Compound  Symmetry  Case  Method  V/N [A^3/atom]  measured
cubic Laves phase HoRh2  -  -  PBE+D3  17.2  volume 17.06 Å³/atom (diffraction)
calcium oxide (CaO)  -  -  r2SCANh  13.7  volume 13.91 Å³/atom (diffraction)
TiNi4Zn2Ge  P4/mmm  P4/mmm order with 67% unlike pairs  MACE-MPA-0 (machine-learned potential)  12.5  -
orthorhombic AgIn  Pnma  -  MACE-MPA-0 (machine-learned potential)  21.6  -
Ti2SbS  R3m  -  r2SCAN meta-GGA  17.8  -
tetragonal HfO5Sr3  I4/mcm  -  r2SCANh  16.0  -
rhombohedral AsLaSSr  R3m  -  SevenNet-0 (machine-learned potential)  29.2  -
C16H8O10Sc2  I4122  -  r2SCAN+rVV10  20.4  -
rhombohedral CdHg3Te4  R3m  at 2 GPa  GAM  36.9  -
rhombohedral AlGaO3  R3m  -  DFT (PBEsol)  9.6  -
rhombohedral Cd4NaP3  R-3m  -  r2SCAN meta-GGA  22.8  -
Cu3VO4  P-3m1  -  r2SCAN+D3(BJ)  12.0  -
Ga3AlPAs3  R3m  -2.4% biaxial strain in the (11-20) plane  r2SCAN meta-GGA  21.4  -
orthorhombic CaPt2Sn4Sr  Amm2  -  r2SCAN meta-GGA  24.1  -
rhombohedral Bi2SbTe  R-3m  -  r2SCAN+rVV10  32.3  -
monoclinic Cu2F9K3Tl  C2  -  r2SCAN+U  15.1  -